Simulation summary

Sc3CoPt2 (space group No. 65) by r2SCAN meta-GGA → C44 63.3 GPa, C55 63.6 GPa, C66 46.9 GPa
Tc(SO4)2 (space group No. 15) by r2SCAN+rVV10 → atomic volume 13 Å3/atom
YSc2In3Se6 (space group No. 12) by r2SCAN meta-GGA → density ρ 5.203 g/cm³, average nearest-neighbour interatomic distance 2.863 angstrom, cell parameter a 6.927 angstrom, lattice parameter b 11.98 angstrom, unit-cell parameter c 8.007 angstrom, cell angle beta (conventional cell) 106.7 deg
BaCuAl (space group P4/nmm) by r2SCAN+rVV10 → average Ba Bader charge 0.94 e, average Cu Bader charge -2.09 e, average Al Bader charge 1.15 e
α-quartz SiO2 (space group P3221), Ga on Si's site next to Hf on Si's site by HSE06 hybrid DFT (remark: Ga_Si–Hf_Si(+1) has rearranged away from the named sites; the host may rearrange around Ga_Si–Hf_Si(+1)) → magnetic moment (q = +1) 2 Bohr magnetons
Sn0.3333O0.6667 glass, vacant O site, site-to-site average by HSE06 hybrid DFT (remark: this method failed its lab check; a learned potential made the glass; only 2 of 6 sites gave a value) → ε(0/-2) − E_v 3.21 eV, E_c − ε(0/-2) -0.87 eV
ThTe5 (space group No. 63) by rev-vdW-DF2 → formation energy -0.6 eV atom⁻¹
W3MoRu2 (space group Cmmm), on the lattice of Nb3MoRu2 by r2SCAN+SOC → density of states N(E) averaged over approximately E_F ± 0.2 eV 0.899 states/eV per atom
CaIn4Sn (space group No. 63) by r2SCAN meta-GGA (remark: metallic, and in good metals electrons carry most of the heat) → Pugh's ratio B/G 4.25, longitudinal sound velocity v_L 2.93 km/s, shear sound velocity 1.24 km/s, average sound velocity 1.40 km/s, characteristic Debye temperature Θ 140 K, κ_min 0.34 W/m-K
Ga4SnSb2Te (space group No. 121), for T = 300 K by r2SCAN+rVV10 → lattice contribution to the thermal conductivity along a within one grain of size 100 nm 6.1 W/m-K, b-axis κ_ph within one 100 nm crystallite 6.1 W/m-K, c-axis lattice thermal conductivity of a single 100 nm grain 5.0 W/m-K
WPtS3Se (space group P3m1) by r2SCAN+rVV10 → formation energy -0.5 eV atom⁻¹
Ba2ZnFe2F14 (space group No. 7) by r2SCAN+U → atomic volume 14 Å3/atom
Sr3MnN3 (space group No. 176), (10-10) facet, Sr-terminated, with N and Sr beneath by r2SCAN meta-GGA → shift of the outer Sr atoms toward the vacuum, relative to the slab midplane -0.03 angstrom
Si2ON2 (space group Cmc21), O vacancy by r2SCAN with HSE06 band edges (remark: further charges may be stable) → emission linewidth at 300 K for electron capture by the +2 charge state 0.92 eV
rock-salt ScC (space group No. 225) by r2SCAN meta-GGA → B_0 161 GPa
Y3SbP2 (space group No. 164) by r2SCAN meta-GGA → unscreened Drude ħω_p 2.42 eV, unscreened plasma energy (minimum over polarisation directions) 2.02 eV, lowest plasmon energy 15.85 eV, α_s (opaque sample) 63 %, visible light transmission (VLT) through a 10 nm film 34 %, energy width ΔE of the hyperbolic window 0.00 eV
LiTaO3 (space group No. 62) by r2SCAN meta-GGA → formation energy -2.8 eV atom⁻¹ [experiment: LiTaO3 (rhombohedral, R3c): formation enthalpy -1416 kJ/mol (powder, 298 K, oxide melt solution calorimetry with thermochemical cycle)]
SiC(110) [F-43m] with a ZrSi(001) overlayer by r2SCAN+rVV10 → shortest nearest-neighbour distance across the interface 1.98 angstrom, interface dipole barrier -1.47 eV
SrMg2Sn2 (space group P21/m) by r2SCAN meta-GGA → calculated band gap 0.0 eV
Sr2MnMoO6 (space group No. 87) by HSE06 hybrid DFT → calculated direct gap E_g^dir 1.51 eV
InWO3 (space group No. 14) by r2SCAN meta-GGA → density ρ 7.54 g/cm³, energy relative to the most stable decomposition products 42 meV atom⁻¹, atomization energy per atom 5.62 eV atom⁻¹, DOS at E_F 0.17 per eV per atom
beta-Al2TiO5, substitutional Cl impurity at the O site, at (0, 0.04, 0.62), Wyckoff 8f by r2SCAN with HSE06 band edges → ZPL position for hole capture by a center of charge 0 3.86 eV, lattice reorganization energy λ (h⁺ capture, initial q = 0) 0.58 eV, mean phonon energy of the q → q + 1 hole-capture transition with q = 0 104 meV, classical barrier height E_b for nonradiative h⁺ capture at q = 0 4.67 eV, luminescence peak if a centre of charge 0 captures a hole radiatively 3.28 eV, emission FWHM at 300 K for hole capture in charge state 0 0.59 eV
V3SiC2 (space group P63/mmc) by r2SCAN meta-GGA → net magnetization 0.0 Bohr magnetons per atom
Y6Ru4ZnCd (space group No. 123), (1+1) SL by MS1 (remark: doubtful: it includes the strain energy of another functional's geometry) → formation energy -0.4 eV atom⁻¹